Calculated properties

BaFe2P2 [I4/mmm]; DFT-r2SCAN; bulk modulus 63 GPa
NbTcN [P4/nmm], spin-orbit: if heavy; r2SCAN with the coupling to phonons; electronic heat capacity coefficient calculated with r2SCAN, after any correction for spin-orbit interaction 5.54 mJ/(mol K²)
tetragonal zircon BVO [I4_1/amd]; DFT-PBEsol; lattice parameter a 7.304 Å; c 6.405 Å [observed: a = 7.307, c = 6.466 Å]
Cu2ZnSiSe3S [Cm]; DFT-r2SCAN; effective mass of electrons 0.17 m0
CoRhIr [P3m1]; DFT-r2SCAN; Drude plasma frequency 6.33 eV; root-mean-square Fermi velocity 3.98 ×10⁵ m/s; product of resistivity and mean free path 5.89 ×10⁻¹⁶ Ω m²; lowest Drude plasma frequency 3.69 eV; plasma frequency along the direction where it is highest 7.30 eV; product of bulk resistivity and mean free path (ρ0λ) along the optimal axis 4.70 ×10⁻¹⁶ Ω m²
Pt (111)/Ta-terminated Ta2N (10−11) interface; r2SCAN+rVV10 (remark: this method failed its lab check); work of separation W_sep 5.58 J m-2; adhesion work (no more than twice the surface energy of the metal) 4.20 J m-2; angle of contact 0 deg
NbWMo2B4 [Amm2]; DFT-r2SCAN; bulk modulus 319 GPa
VW3B4 [Pmm2]; DFT-r2SCAN; color coordinate L* 79; redness (a*) 0.00; CIELAB b* 3; metric chroma C*ab 3